Calculated properties

r²SCAN gives the neutral niobium vacancy (site 1 of 2) in C7Nb2Ta4Ti (Cm) (42-atom cell, from the pure elements) (remark: doubtful) a formation enthalpy of 3.76 eV.
HSE06 with spin–orbit coupling gives free carriers (electrons) in AgAuSe3Te (P21/m) an absolute Seebeck coefficient S(T = 300 K) at doping level N = 1e+18 cm⁻³ of -376 μV K⁻¹, an absolute Seebeck coefficient S(T = 300 K) at doping level N = 1e+19 cm⁻³ of -190 μV K⁻¹, an absolute Seebeck coefficient S(T = 300 K) at doping level N = 1e+20 cm⁻³ of -69 μV K⁻¹ and an absolute Seebeck coefficient S(T = 300 K) at doping level N = 1e+21 cm⁻³ of -37 μV K⁻¹.
r2SCAN+rVV10 predicts that a film of Tl2PtCl6(111) on Ge(111) has a work of separation per unit area of 0.862 J/m², a shortest interfacial contact distance of 2.21 Å and an interface dipole of 0.706 eV.
r2SCAN+U predicts that BiCr2FeO8 (C2/m) has an electric field gradient V_zz at Bi of -7.68 ×10²¹ V/m², a Bi-site field-gradient asymmetry parameter of 0.97, an absolute value of eQV_zz/h at the bismuth nucleus of 78.4 MHz, a highest zero-field quadrupole resonance frequency of the Bi nuclei of 12.0 MHz, an electric field gradient V_zz at Fe of 3.99 ×10²¹ V/m² and a Fe-site field-gradient asymmetry parameter of 0.46.
r2SCAN+U predicts that ferrous pyrophosphate (P21/c) has a cell volume per atom of 11.3 Å3/atom. In the lab, it shows a volume of 11.11 Å³/atom (298 K, diffraction).
r2SCAN+DMFT at 600 K with a fixed double counting and no 4f levels on trivalent Ce gives B4CeCr (Pbam) a percentage of magnetic-ion-derived states at the poorer edge of the DMFT gap E_g, reported as 0 if E_g is zero or set by a wide band of 0.00 % and an average long-lived magnetic moment of the Cr atoms from DMFT of 0.40 μB.
r²SCAN gives HfPd8 (I4/mmm) an electric field gradient V_zz at Hf of -0.86 ×10²¹ V/m², a Hf-site field-gradient asymmetry parameter of 0.00, an absolute value of eQV_zz/h at the hafnium nucleus of 70.1 MHz and a highest zero-field quadrupole resonance frequency of the Hf nuclei of 15.0 MHz.
HSE06 with spin–orbit coupling predicts that free carriers (electrons) in As3Cd2I (C2/c) has an absolute Seebeck coefficient S(T = 300 K) at doping level N = 1e+18 cm⁻³ of -394 μV K⁻¹, an absolute Seebeck coefficient S(T = 300 K) at doping level N = 1e+19 cm⁻³ of -205 μV K⁻¹, an absolute Seebeck coefficient S(T = 300 K) at doping level N = 1e+20 cm⁻³ of -71 μV K⁻¹ and an absolute Seebeck coefficient S(T = 300 K) at doping level N = 1e+21 cm⁻³ of -24 μV K⁻¹.